Compound	Space group	Case	Functional	Remark	Result	experiment
tetragonal Mn2NbTa	#123	-	PBEsol with spin–orbit coupling	-	ρ(300 K) 5.8 μΩ-cm	-
monoclinic perovskite BiO3Sc	-	-	DFT (r2SCAN)	-	bulk modulus 98 GPa	-
Y3Fe4Al2	P-1	-	DFT (r2SCAN)	-	shear modulus of elasticity 53 GPa; Young's modulus E 131 GPa	-
monoclinic S3Zr2	#11	-	hybrid DFT (HSE06)	-	calculated energy gap 0.00 eV	-
KCaBr3	Cmcm	-1.5% biaxial strain in the (001) plane	DFT (PBEsol)	-	softest optical mode frequency at q = 0 (negative if unstable) 40.17 cm-1	-
cubic FeGe	-	-	HSEsol	in its own antiferromagnetic order	net magnetic moment μ 0.00 μB per atom	saturation moment per atom 0.5 μB (cubic B20)
orthorhombic CGd2O5	#40	-	DFT (r2SCAN)	-	splitting between the top valence band and the next same-spin band 0.00 eV	-
Ba2YTaO6	Fm-3m	-	PBE+D3	-	calculated energy gap 3.50 eV	band gap 4.6 eV (powder, diffuse reflectance)
Ba2AmTaO6	C2/m	-	DFT (r2SCAN)	-	electron density-of-states effective mass 4.2 mₑ; N_C (300 K) 2.2e+20 per cm³; separation between the lowest conduction band and the next one of the same spin 1.53 eV; energy separation to the opposite-spin conduction band minimum 1.45 eV; effective mass (holes) 3.7 mₑ; valence band DOS mass 4.5 mₑ	-
trigonal C3CaZr5	#147	-	DFT (r2SCAN)	-	density ρ 4.96 g/cm3; energy relative to competing phases 65 meV/atom; cohesive energy per atom 6.60 eV/atom; DOS at the Fermi level 0.39 per eV per atom	-
Sc3Hf2ZrRu3Ir3	Imm2	-0.75% biaxial strain in the (010) plane	hybrid DFT (HSE06)	-	density of states N(E) averaged over approximately E_F ± 0.4 eV 0.173 states/eV per atom	-
tetragonal AlCo3Ti2	#123	-	hybrid DFT (HSE06)	doubtful: it includes the strain energy of another functional's geometry	ΔE_f -0.56 eV/atom	-
YZnSn2	P4/nmm	-	DFT (r2SCAN)	-	cell volume per atom 23.2 Å^3/atom	-
Bi2GeO5	C2/c	-	hybrid DFT (HSE06)	-	calculated energy gap 3.83 eV	Bi2GeO5 (orthorhombic, Cmc21): optical gap 3.35 eV (powder, nanostructure, from absorption edge near 370 nm, nanosheet microflowers, UV-vis diffuse reflectance)
orthorhombic Cu3O5Sr2	#65	migration of the O vacancy, ion charge: -2, path: the easiest	HSE06 on a learned potential's paths	-	migration barrier 1.05 eV	-
monoclinic Cl2O7Pr2Ta2	#12	temperature: 600 K	DFT (r2SCAN)	-	median phonon mean free path for heat conduction 11 nm; median group velocity of heat-carrying phonons 2.7 km s⁻¹; median phonon lifetime (heat-carrying modes) 3.7 ps	-